First-principles data

1. interface between Be(0001) and NiSi2(110): r²SCAN+rVV10 interface separation energy 2.52 J/m2, W_ad (capped at 2γ_metal) 2.52 J/m2, θ_c 75 °, interface distance d_int 1.93 angstrom
2. ZnGeN2 (P21/c), holes: r²SCAN + SOC maximum S²σ/τ at 300 K 11 ×10¹⁰ W/(m K² s), maximum S²σ/τ at 600 K 29 ×10¹⁰ W/(m K² s), maximum S²σ/τ at 900 K 43 ×10¹⁰ W/(m K² s)
3. RhFeMnGe (F-43m, no. 216): DFT-LDA density of states within about 0.2 eV of the Fermi energy 0.653 states/eV per atom, Fermi-surface average of v_F 1.749 10⁵ m/s, spin polarization around the Fermi energy 91.17 %, highest spin magnetic moment among all atomic sites 2.845 μ_B, magnetocrystalline anisotropy energy (positive for an easy axis) 0.000 meV/atom, magnetocrystalline anisotropy constant K (K > 0 for an easy axis) 0.000 MJ/m³
4. ordered Sn0.25Ge0.75S (Pm, no. 6), (001) plane strained biaxially by +2.4%: mBEEF calculated bandgap energy 1.50 eV [measured: Sn0.25Ge0.75S (Pnma): band gap 1.4 eV (nanostructure, diffuse reflectance)]
5. Zr2As (I4/mmm, no. 139), uniaxially strained by +2% along [001]: HSE06 hybrid DFT wavenumber of the lowest-lying optical phonon at the Brillouin zone centre (negative if imaginary) 99.59 1/cm
6. Y4Te3Se4 (C2/m): r²SCAN + SOC 900 K intrinsic carrier concentration 3e+16 cm^-3
7. Pt4CuAl3 (I4/mmm): r2SCAN meta-GGA density of states at the Fermi energy including spin-orbit interaction 0.20 per eV per atom, cohesive energy with SOC 5.28 eV per atom
8. Ba5SiO4Br6 (C2/c, no. 15), (001) surface, outermost layer half a plane of Br, subsurface Ba, from the bulk band edges: r²SCAN+rVV10 surface IP 5.75 eV
9. PdCa4O6 (R-3c, no. 167), substitutional La on the Ca site (La(Ca)) (6-fold site), 1-in-16 replacement: r2SCAN meta-GGA lattice constant a 9.322 angstrom, unit-cell parameter c 11.29 angstrom, doped-site bond distance d_avg, averaged over the 6 nearest neighbours 2.392 angstrom, change in cell volume per atom 1.872 %
10. Rh4Pt3SrO12 (Im-3, no. 204): r2SCAN meta-GGA Pt 5d PDOS per atom integrated over occupied states 8.0, Pt 5d-band center vs. E_F (occupied states) -2.76 eV, Rh 4d PDOS per atom integrated over occupied states 7.2, Rh 4d-band center vs. E_F (occupied states) -2.80 eV, O 2p PDOS per atom integrated over occupied states 4.9, O 2p-band center vs. E_F (occupied states) -4.66 eV
11. Au3PtCa (Cmcm, no. 63): r2SCAN meta-GGA density of states at the Fermi energy including spin-orbit interaction 0.34 per eV per atom
12. UBeSrN3 (P2_1/m, no. 11): r²SCAN shifted to the HSE06 gap refractive index (589 nm, 36° from c) 2.27, refractive index at 589 nm in a direction 52° from the a axis 2.57, index of refraction at 21° to the b-axis for a wavelength of 589 nm 2.57
13. Ca8P5Br (I-4, no. 82): r²SCAN + SOC spin splitting ΔE_VB 0.00 meV, conduction-band spin splitting Δ_c 1 meV
14. BiScS2 (C2/c, no. 15): AM05 density of states within about 0.4 eV of the Fermi energy 0.141 states/eV per atom
15. PtRb2BrCl2I (Amm2, no. 38): PET-OMat-S (machine-learned potential) Voigt–Reuss–Hill shear modulus 5.44 GPa, isotropic Young's modulus in the Voigt–Reuss–Hill (VRH) scheme 13.67 GPa, Poisson's ratio (Voigt–Reuss–Hill average) 0.257, polycrystalline longitudinal elastic wave velocity v_l 2.039 km s⁻¹, polycrystalline transverse sound velocity 1.167 km s⁻¹, Debye temperature derived from elastic moduli 114.6 K
16. CoLaCsCl6 (C2, no. 5): HSE06 hybrid DFT calculated bandgap energy 4.63 eV
17. amorphous La52Nb48 oxide: r²SCAN+rVV10 (remark: a learned potential made the glass) mass per unit volume 5.525 g/cc, Young's modulus (Y) 77.769 GPa, average cation CN 6.574, bond length averaged over all bonds 2.287 angstrom, per-atom formation energy -3.372 eV per atom
18. Al4Ga2La (Cmmm, no. 65): r2SCAN meta-GGA ε_2 at 0.5 eV excluding the intraband (Drude) term 97, ε_2 at 0.75 eV excluding the intraband (Drude) term 78, ε_2 at 1 eV excluding the intraband (Drude) term 63, ε_2 at 1.25 eV excluding the intraband (Drude) term 51, ε_2 at 1.5 eV excluding the intraband (Drude) term 40, ε_2 at 2 eV excluding the intraband (Drude) term 37
19. Ag (Fm-3m), -1% uniaxial strain along [110]: PET-MAD-S 1.6 (machine-learned potential) volume per atom 17.4 Å³/atom [measured: unstrained Ag (Fm-3m): volume 17.05 Å³/atom (293 K, diffraction)]
20. ZnRu5Nb4 (P4/mmm, no. 123): r2SCAN meta-GGA (remark: metallic, and in good metals electrons carry most of the heat) ratio of bulk modulus to shear modulus 4.20, longitudinal wave velocity 5.46 km s⁻¹, transverse elastic wave velocity v_t 2.32 km s⁻¹, mean sound speed 2.63 km s⁻¹, Debye temperature T_D 315 K, glass limit of κ_lat 0.91 W/m·K
21. Bi4Au3La3 (I-43d, no. 220), self-trapped hole (STH): r²SCAN+rVV10 (remark: no self-trapped carrier was found) self-trapping energy 0.00 eV
22. Mo2W3Ta2 (R-3m, no. 166), (0001) plane strained biaxially by +2%: EAM (force field) volume per atom 16.8 Å³/atom
23. Pna21 MgGeN2(010) on Cm AlGa3N4(010) [wurtzite (11-20)]: r²SCAN+rVV10 work of separation per unit area 4.23 J/m2, shortest interatomic distance across the interface 1.89 angstrom, potential step due to the interface dipole -0.654 eV
24. BaCu2V2O8 (I-42d): r²SCAN+U Ba 5p PDOS per atom integrated over occupied states 5.9, mean energy of the filled barium 5p states measured from the valence band edge -10.48 eV, Cu 3d PDOS per atom integrated over occupied states 9.1, mean energy of the filled copper 3d states measured from the valence band edge -3.24 eV, V 3d PDOS per atom integrated over occupied states 2.9, mean energy of the filled vanadium 3d states measured from the valence band edge -3.26 eV